AlB$_{3}$N$_{4}$ [P$\bar{4}$m2], biaxially strained by -1.5% in the (100) plane by PBE+D3(BJ) -> strain energy per atom 8.599 meV/atom, average of the two in-plane principal stresses (tension taken as positive) -13.29 GPa
TiNbRu$_{2}$ [P4/mmm] by DFT (PBEsol) -> elastic stiffness coefficient c$_{13}$ 198.0 GPa, elastic stiffness coefficient c$_{33}$ 341.6 GPa, elastic stiffness coefficient c$_{44}$ 92.88 GPa, direction-averaged ω$_{p}$ 4.859 eV, ħω_p,ab 5.199 eV, free-carrier plasma energy in the c direction 4.096 eV
AlB2-type HfB2 [P6/mmm], -1.6% uniaxial strain along [0001] by DFT (PBEsol) -> calculated band-gap energy 0.00 eV; vs experimental value: unstrained HfB2 (P6/mmm): band gap 0 eV (a metal, no gap)
B1 scandium monoantimonide by DFT (PBEsol) -> B$_{0}$ 72 GPa; vs experimental value: bulk modulus 58 GPa
Ba$_{3}$CaLa$_{8}$Se$_{16}$ [P$\bar{4}$] by r2SCAN+rVV10 -> magnetic moment per atom 0.00 μB/atom
La2H5 [P4/mmm] by r2SCAN+rVV10 -> magnetic moment per atom 0.00 μB/atom
Li$_{2}$TaNbO$_{6}$ [R3], at 6 gigapascals by DFT (PBE) -> orientationally averaged effective hole mass (harmonic average) 1.991 m₀
Ti$_{6}$CuGe$_{2}$ [P$\bar{6}$2m] by DFT (r2SCAN) -> atomic volume 15.9 A^3/atom
Si$_{7}$PH$_{7}$ [P1] by r2SCAN+rVV10 -> magnetic moment per atom 0.00 μB/atom
W$_{2}$IrCu [Pmm2] by SevenNet-l3i5 (machine-learned potential) -> atomic volume 14.7 A^3/atom
TiSnSi$_{2}$Ge$_{4}$ [P$\bar{4}$2m], 1/1 superlattice by DFT (r2SCAN) (remark: doubtful: it includes the strain energy of another functional's geometry) -> formation energy 0.18 eV atom⁻¹
Ti$_{8}$C$_{5}$ [R$\bar{3}$m], neutral carbon vacancy (site 2 of 3), Ti-rich environment, 26 atoms per supercell by MACE-MPA-0 (machine-learned potential) -> formation energy -0.25 eV
InAl$_{2}$P$_{2}$As [I$\bar{4}$m2] by GFN1-xTB (tight binding) (remark: without LO-TO splitting) -> top zone-centre optical mode 389 1/cm
Tl$_{2}$PdTe$_{3}$ [P$\bar{3}$m1] by r2SCAN with the coupling to phonons -> electronic heat capacity coefficient γ$_{el}$ (r2SCAN functional) 12.22 mJ/(mol K²)
CdPtCl$_{6}$ [R$\bar{3}$m] by PET-MAD-S 1.6+D3(BJ) (machine-learned potential) -> softest optical mode frequency at q = 0 (negative if unstable) -44.80 1/cm
RaCuSi2O6 [P4/mmm] by DFT (r2SCAN) -> calculated minimum direct band gap 1.98 eV
KBSe$_{2}$ [C2/c] by r2SCAN+rVV10 -> magnetic moment per atom 0.00 μB/atom
stannous sulfide [Pnma] by HSE06+D3 -> atomic volume 23.1 A^3/atom; vs experimental value: volume 24.31 Å³/atom (diffraction)
NaMn$_{3}$Te$_{4}$ [P6$_{3}$/mmc] by DFT (r2SCAN) -> formation energy -0.63 eV atom⁻¹
Au(IO$_{3}$)$_{2}$ [P2$_{1}$/c] by DFT (r2SCAN) -> calculated minimum direct band gap 0.93 eV
Fe$_{3}$Bi [Pm$\bar{3}$m] by DFT (r2SCAN) -> magnetic moment per atom 2.15 μB/atom
sodium iodide [P6$_{3}$/mmc] by DFT (r2SCAN) -> B$_{0}$ 13 GPa; vs experimental value: NaI (Fm-3m): bulk modulus 15.1 GPa (piston volume)
NaBeAs [I41md], no spin by DFT (r2SCAN) -> volumetric mass density 3.32 g/cc, cohesive energy per atom 2.95 eV atom⁻¹, N(E$_{F}$) 0.15 per eV per atom; vs experimental value: NaBeAs (Ni2In type, P63/mmc): density 3.16 g/cm³ (directly measured density)
Th$_{2}$CH$_{3}$ [P$\bar{3}$m1] by phonons alone in r2SCAN, at 300 K -> r2SCAN electron mean free path at 300 K 2.8 nm
RbCuBr$_{3}$ [Pm$\bar{3}$m] by r2SCAN+rVV10 -> magnetic moment per atom 0.00 μB/atom
Al$_{3}$AsSb$_{2}$ [I$\bar{4}$m2] by PBE0@PBE -> calculated E$_{g}$^dir 2.178 eV
AlNbN$_{2}$ [P6$_{3}$/mmc] by hybrid DFT (HSE06) -> calculated band-gap energy 1.48 eV
Rb$_{2}$LiAgPo$_{2}$ [P$\bar{4}$m2] by r2SCAN+rVV10 -> elastic shear modulus 10 GPa, Young modulus 26 GPa
iron(IV) fluoride [P$\bar{4}$2$_{1}$m] by r2SCAN+U -> spin polarisation of the current along its most favourable direction 0.0 %, max. AM spin splitting 0.00 eV, mean altermagnetic band splitting 0.000 eV, energy by which the lowest altermagnetic ordering is favored over its best non-AM competitor -1.1 meV per magnetic atom
KCrCl$_{3}$ [Pnma] by DFT (r2SCAN) -> maximum magnetic moment on an individual atom 3.47 μ_B, magnetization 0.38 T, spin polarization ratio at the Fermi energy (absolute value) 100 %, magnetic energy difference ΔE = E$_{other}$ − E$_{FM}$ (lowest-energy other order) 7.8 meV per magnetic atom
BaAlGe [P$\bar{6}$m2] by r2SCAN+rVV10 -> volumetric mass density 4.67 g/cc, decomposition energy ΔE$_{d}$ (compound minus competing phases) -18 meV/atom, cohesive energy per atom 3.93 eV atom⁻¹, N(E$_{F}$) 0.46 per eV per atom
LuAuSi [P$\bar{6}$m2] by DFT (r2SCAN) -> volumetric mass density 11.66 g/cc, decomposition energy ΔE$_{d}$ (compound minus competing phases) -23 meV/atom, cohesive energy per atom 4.96 eV atom⁻¹, N(E$_{F}$) 0.138 per eV per atom